Simulation summary

Calculations on tellurantimony (antimony tritelluride) with HSE yield a calculated VBM–CBM gap of 0.5 eV. In experiments on Sb2Te3 (R-3m), the band gap is 0.3 eV (rhombohedral).

Calculations on InBN2 (P-4m2) ((001) in-plane biaxial strain of -0.5%) with B3LYP yield a calculated VBM–CBM gap of 2.5 eV.

With GW (G₀W₀@PBE), we obtain for cubic perovskite cesium cadmium fluoride (Pm-3m) a calculated VBM–CBM gap of 6.1 eV.

With HSE, we obtain for AgBrCl (C2/m) a calculated VBM–CBM gap of 1.9 eV.

Calculations on PtZrSe4 (P2/c) with HSE yield a calculated VBM–CBM gap of 1.2 eV.

Calculations on Na2CrCl4 (P21/c) with r²SCAN yield a calculated VBM–CBM gap of 1.4 eV.

With revPBE, we obtain for LaIn3 (Pm-3m) a calculated VBM–CBM gap of 0.0 eV. Experimentally, it has a band gap of 0 eV (a metal, no gap).

Calculations on double perovskite strontium aluminum tantalate (Fm-3m) with HSE yield a calculated VBM–CBM gap of 5.2 eV.

With LDA (VWN), we obtain for C49 TiSi2 (Cmcm) a calculated VBM–CBM gap of 0.0 eV. Experiment gives it a band gap of 0 eV (C49, metallic, no gap).

Calculations on Nb2Si2CN (P4mm) with RPBE yield a calculated VBM–CBM gap of 0.0 eV.

With GW (G₀W₀@PBEsol), we obtain for Li3Sb (Fm-3m) (+0.8% uniaxial strain along [110]) a calculated VBM–CBM gap of 1.2 eV. Experimentally, unstrained Li3Sb (β, Fm-3m) has a band gap of 1.25 eV.

With DD-r2SCANH with spin-orbit coupling, we obtain for CdHSI (Pmn21) a calculated VBM–CBM gap of 2.8 eV.